Computed values

orthorhombic Mo4TaNb (space group Cmmm) / vdW-DF2 / cell volume per atom: 17.5 Å³/atom
Tl4O3 (space group P21/m) / r²SCAN+rVV10 / cell volume per atom: 19.3 Å³/atom
B2 AlNi (space group Pm-3m), -1% [110] uniaxial strain / revTPSS / cell volume per atom: 11.6 Å³/atom; vs observed: unstrained AlNi (Pm-3m): volume 11.96 Å³/atom (diffraction)
monoclinic Pt4RhHf (space group C2/m) / r²SCAN / cell volume per atom: 15.7 Å³/atom
hexagonal In3PdNi2Mg3 (space group P-62m) / r²SCAN / cell volume per atom: 17.2 Å³/atom
YCuW2O8 (space group P-1) / BEEF-vdW / cell volume per atom: 13.5 Å³/atom; vs observed: YCuW2O8 (P1): volume 12.59 Å³/atom (diffraction)
tetragonal Bi3O4At (space group P4/mmm) / r²SCAN / cell volume per atom: 19.8 Å³/atom
InGa2AlN2As2 (space group Pm), at 2 GPa / HISS / cell volume per atom: 16.7 Å³/atom
cubic SmLiS2 (space group Fd-3m) / MACE-MPA-0 (machine-learned potential) / cell volume per atom: 21.8 Å³/atom
cubic HgTm (space group Pm-3m) / r²SCAN / cell volume per atom: 24.1 Å³/atom; vs observed: volume 23.96 Å³/atom (diffraction)
ZrCoGa (space group P-62m) / r²SCAN / cell volume per atom: 15.5 Å³/atom
tetragonal InAuZr2 (space group P4/mmm) / r²SCAN / cell volume per atom: 20.7 Å³/atom
Zr2NbO2N3 (space group Cmc21) / r²SCAN / cell volume per atom: 13.8 Å³/atom
orthorhombic CuPtPS2 (space group Cmc2_1) / r²SCAN / cell volume per atom: 16.6 Å³/atom
cubic In2Ca6O (space group Fm-3m), under biaxial strain of +2% in the (110) plane / HSE / cell volume per atom: 28.7 Å³/atom
trigonal Cd4Hg2S3Se3 (space group P3m1) / MACE-MPA-0 (machine-learned potential) / cell volume per atom: 28.5 Å³/atom
Ba2SrAu3 (space group P-3m1) / r²SCAN / cell volume per atom: 30.4 Å³/atom
halite (NaCl) / SOGGA / cell volume per atom: 21.8 Å³/atom; vs observed: volume 22.43 Å³/atom (298 K, diffraction)
triclinic CsGeTaS5 (space group P-1), under biaxial strain of +1.2% in the (001) plane / r²SCAN / cell volume per atom: 27.9 Å³/atom
Y2Pd3Au4 (space group C2/m) / r²SCAN / cell volume per atom: 18.4 Å³/atom
CsLiGa2H8 (space group R-3) / r²SCAN / cell volume per atom: 15.2 Å³/atom
tetragonal Mn3Er2Si5 (space group P4/mnc) / r²SCAN / cell volume per atom: 15.2 Å³/atom; vs observed: volume 15.05 Å³/atom (diffraction)
orthorhombic AgC3O4N (space group Pbca) / r²SCAN / cell volume per atom: 11.3 Å³/atom; vs observed: volume 11.30 Å³/atom (293 K, diffraction)
Sc2MgSn3 (space group C2/c) / r²SCAN / cell volume per atom: 22.9 Å³/atom